When Nb3Te(110) (Pm-3n) with a Sn(110) (I41/amd) overlayer, fit 2 is calculated with r²SCAN+rVV10, the work of separation (WoS) is 3.61 J m-2, the closest atomic contact across the interface is 2.81 angstrom and the Φ(Sn) − Φ(Nb3Te) is 0.798 eV.

We ran PBEsol on tetragonal Pb3ZrTi2O9 (P4/mmm) and found that its calculated E_gap is 1.59 eV.

When monoclinic NdCrOS2 (C2/m) (evaluated at temperature T = 600 K) is calculated with r2SCAN, the third-order force as a percentage of the second-order force for classical thermal displacements is 21, the percent 4-phonon contribution to τ⁻¹ of heat-carrying phonons is 8 and the Wigner coherence term as a percentage of total κ_L is 5.

We ran r2SCAN on triclinic Hg2Mo2O7 (P-1) (evaluated at temperature T = 300 K) and found that its lattice thermal conductivity is 2.1 W/mK, its κ_lat without phonon-isotope scattering is 2.1 W/mK, its lattice thermal conductivity κ_L for 100 nm grains is 1.7 W/mK, its lattice thermal diffusivity (D_lat) is 0.98 mm²/s, its C_V/V is 2.12 MJ/(m³ K) and its heat-capacity-weighted anharmonic phonon linewidth as a percentage of frequency is 3.0.

We ran r²SCAN+U on the (010) surface of ZrVO4 (C2/m) (ending in ZrVO4 over ZrVO4) and found that its local magnetic moment of the topmost V atoms is 0.73 μB.

When a CaTiO3(010) (Pnma)/Cu2ZnGeS4(001) (I-42m) stack is calculated with r²SCAN+rVV10 with HSE06 band edges, the VBO (CaTiO3 − Cu2ZnGeS4) is -1.61 eV and the CBO (CaTiO3 − Cu2ZnGeS4) is 0.657 eV.

We ran r2SCAN on rhombohedral SrNi2Zn (R-3m) and found that its compression modulus is 70 GPa.

When hexagonal rhenium diboride is calculated with revPBE+D3, the rigidity modulus μ of the isotropic aggregate is 295 GPa, the polycrystalline Young's modulus E is 695 GPa, the aggregate Poisson's ratio is 0.179, the elastic constant C11 is 682 GPa, the elastic constant C12 is 171 GPa and the elastic constant C13 is 127 GPa. When it is measured, the shear modulus is 273 GPa (hexagonal ReB2 type, 295 K, resonant ultrasound spectroscopy), the Young's modulus is 712 GPa, the Poisson's ratio is 0.163 (polycrystal, 300 K, resonant ultrasound spectroscopy), the C11 is 674 GPa (hexagonal ReB2 type, 295 K, resonant ultrasound spectroscopy), the C12 is 192 GPa (hexagonal ReB2 type, 295 K, resonant ultrasound spectroscopy) and the C13 is 185 GPa (295 K, resonant ultrasound spectroscopy).

When electrons as charge carriers in orthorhombic Sr4SbNTe (Cmcm) is calculated with r²SCAN+SOC (remark: The undoped crystal's own electrons and holes change the coefficient by 10 μV/K or more up to 10¹⁸ per cm³ at 900 K, and the second set's often at heavier doping and lower temperature too. Those values hang on the gap, and on giving electrons and holes the same relaxation time. r2SCAN usually makes a gap too narrow. HSE06 gives these bands a gap of 1.09 eV), the maximum PF/τ at 300 K is 2.8 ×10¹⁰ W/(m K² s), the maximum PF/τ at 600 K is 7.5 ×10¹⁰ W/(m K² s) and the maximum PF/τ at 900 K is 13 ×10¹⁰ W/(m K² s).

We ran r²SCAN+rVV10 on CdTe(110) (F-43m) with a ZnSnSb2(110) (I-42d) overlayer and found that its interfacial separation energy per unit area is 0.93 J m-2, its minimum atom–atom separation across the interface is 2.67 angstrom and its interface dipole energy is 0.01 eV.

We ran r2SCAN on orthorhombic Ta3AlC (Cmcm) and found that its C11 is 339 GPa, its C12 is 202 GPa, its C13 is 174 GPa, its C22 is 299 GPa, its C23 is 114 GPa and its C33 is 384 GPa.

We ran r2SCAN on stannite Cu2CdGeTe4 (uniaxial strain ε = +0.8% along [001]) and found that its lowest optical phonon frequency at Γ (imaginary shown as negative) is 44.29 cm-1.

We ran r²SCAN+D3(BJ) on monoclinic ordered InSe0.25S0.75 (Cm) and found that its lowest optical phonon frequency at Γ (imaginary shown as negative) is 45.82 cm-1.

We ran r2SCAN on the (11-20) surface of CsAcS2 (R-3m) (11.1 Å film) and found that its surface energy is 0.63 J m-2.

We ran r2SCAN on orthorhombic HfZr2Ir3 (Immm) and found that its C44 is 95.3 GPa, its C55 is 55.0 GPa and its C66 is 109 GPa.

When orthorhombic NbRhP2 (Pnma) is calculated with r2SCAN, the small-sphere absorption in water over the 400–700 nm range is 11 μm²/μm³ and the small-sphere absorption in water over the 700–1350 nm range is 5.8 μm²/μm³.

We ran r2SCAN on tetragonal Ca2IrCu3Ga4 (P-4m2) and found that its Ga 4p orbital occupancy per atom is 2.6 and its mean energy of the filled gallium 4p states measured from the Fermi level is -2.90 eV.

We ran r2SCAN on hexagonal NbAuAl (P-6m2) and found that its lowest optical phonon frequency at Γ (imaginary shown as negative) is 86.64 cm-1, its phonon-induced electrical resistivity parallel to the basal plane at 300 K is 63.85 μΩ·cm, its c-axis electron-phonon resistivity at 300 K is 91.01 μΩ·cm, its EPC constant λ is 0.566 and its electronic mean free path at T = 300 K is 2.709 nm.

We ran r²SCAN+rVV10 on RuSe (P4/nmm) and found that its ε_2 at 0.5 eV excluding the intraband (Drude) term is 6.0, its ε_2 at 0.75 eV excluding the intraband (Drude) term is 6.4, its ε_2 at 1 eV excluding the intraband (Drude) term is 8.4, its ε_2 at 1.25 eV excluding the intraband (Drude) term is 8.2, its ε_2 at 1.5 eV excluding the intraband (Drude) term is 8.5 and its ε_2 at 2 eV excluding the intraband (Drude) term is 18.

When orthorhombic Cs8Sb2Se (Immm) is calculated with r²SCAN+rVV10, the V_zz(Sb) is -5.29 ×10²¹ V/m², the asymmetry parameter η of the Sb EFG tensor is 0.63, the unsigned quadrupole coupling constant (QCC) of Sb is 69.5 MHz, the maximum antimony nuclear quadrupole resonance (NQR) frequency is 19.6 MHz, the V_zz(Se) is 6.48 ×10²¹ V/m² and the asymmetry parameter η of the Se EFG tensor is 0.05.

When I4/mmm Ba2ZrS4(001) on Fm-3m Rb2TeCl6(100) is calculated with r²SCAN+rVV10, the work of separation (WoS) is 0.278 J m-2, the closest atomic contact across the interface is 3.12 angstrom and the interface dipole potential is 0.432 eV.

We ran r²SCAN+SOC on CrRhSbO6 (P42nm) and found that its Cr orbital moment for magnetization along the c axis is -0.034 μB, its Rh orbital moment for magnetization along the c axis is 0.036 μB, its Cr orbital moment for magnetization along the a axis is -0.032 μB and its Rh orbital moment for magnetization along the a axis is 0.029 μB.

We ran r2SCAN on cubic NaBaAs (F-43m) (remark: doubtful) and found that its directional harmonic mean hole mass ⟨1/m_h*⟩⁻¹ is 1.168 m_0.

When a Co interstitial in 2H-tungsten diselenide is calculated with HSE06, the zero-phonon line for hole capture in charge state 0 is 1.25 eV, the reorganisation energy λ for hole capture by a centre of charge 0 is 0.22 eV, the mean phonon energy E_ph for capture of a hole by the 0 charge state is 23 meV, the lower bound on the electron–phonon coupling strength (Huang–Rhys S) for hole capture at defect charge 0 is 9.8, the ΔE_b (classical, nonradiative hole capture, q = 0) is 1.20 eV and the E_em (radiative h⁺ capture, initial charge 0) is 1.03 eV.